First-principles data

orthorhombic Zn5Te4S (Imm2)
functional: r2SCAN+rVV10
average volume per atom: 26 Å³/atom

orthorhombic Cr5Fe (Cmmm)
functional: MEAM (force field)
average volume per atom: 12 Å³/atom

tetragonal In4N2PAs (I-4), (001) biaxial strain, ε = +1.5%
functional: PET-OMAD-S (machine-learned potential)
average volume per atom: 21 Å³/atom

triclinic Bi2Sb3P3 (P-1)
functional: r2SCAN+rVV10
average volume per atom: 29 Å³/atom

triclinic Cu2Hg2SnO5 (P-1)
functional: r2SCAN+rVV10
average volume per atom: 14 Å³/atom

monoclinic Ca3V12SbO32 (Cm)
functional: HSE
average volume per atom: 14 Å³/atom

rhombohedral Cr2Mo3O12 (R-3)
functional: r²SCAN
average volume per atom: 17 Å³/atom

tetragonal RuPtCoAl3 (P4mm), (001) biaxial strain, ε = -1.5%
functional: GGA-PBEsol
average volume per atom: 13 Å³/atom

monoclinic PmBiO4 (C2/c)
functional: r²SCAN
average volume per atom: 14 Å³/atom

orthorhombic Al2NP (Pmc21)
functional: GGA-PBEsol
average volume per atom: 15 Å³/atom

tetragonal ZnSiSb2 (I-42d)
functional: r²SCAN
average volume per atom: 27 Å³/atom

monoclinic Na2LaBiTeS3 (Pm)
functional: OFR2
average volume per atom: 26 Å³/atom

orthorhombic MoF6, uniaxial strain ∥ [001]: +0.75%
functional: r2SCAN+D3(BJ)
remark: doubtful: the pseudopotential, basis or grid may have caused an error
average volume per atom: 14 Å³/atom
measured: unstrained MoF6 (Pnma): volume 14.16 Å³/atom (diffraction)

monoclinic InTaO4 (C2/m), uniaxial strain ∥ [010]: +0.75%
functional: r²SCAN
average volume per atom: 14 Å³/atom
measured: unstrained InTaO4 (P2/c): volume 11.98 Å³/atom (diffraction)

orthorhombic LuCd3 (Cmcm)
functional: r²SCAN
average volume per atom: 22 Å³/atom
measured: volume 22.39 Å³/atom (diffraction)

rhombohedral NiRhF6 (R-3)
functional: r²SCAN
average volume per atom: 12 Å³/atom

trigonal RbZr2OTe2 (P-3m1)
functional: r2SCAN+rVV10
average volume per atom: 24 Å³/atom

monoclinic CdGaSbO5 (C2/c)
functional: r²SCAN
average volume per atom: 13 Å³/atom

hexagonal Ca3Sn2S7 (P63)
functional: r2SCAN+rVV10
average volume per atom: 26 Å³/atom

trigonal NaInGa2Br8 (P-3)
functional: r2SCAN+rVV10
average volume per atom: 31 Å³/atom

trigonal Zn2STe (P3m1)
functional: GGA-PBEsol
average volume per atom: 23 Å³/atom

monoclinic C9H7BrN2O4 (P21)
functional: r2SCAN+rVV10
average volume per atom: 11 Å³/atom
measured: volume 11.39 Å³/atom (296 K, diffraction)

orthorhombic TiTaMo4 (Cmmm)
functional: r²SCAN
average volume per atom: 16 Å³/atom

tetragonal Sr3Ag2O4Br2 (I4/mmm)
functional: r2SCAN+rVV10
average volume per atom: 18 Å³/atom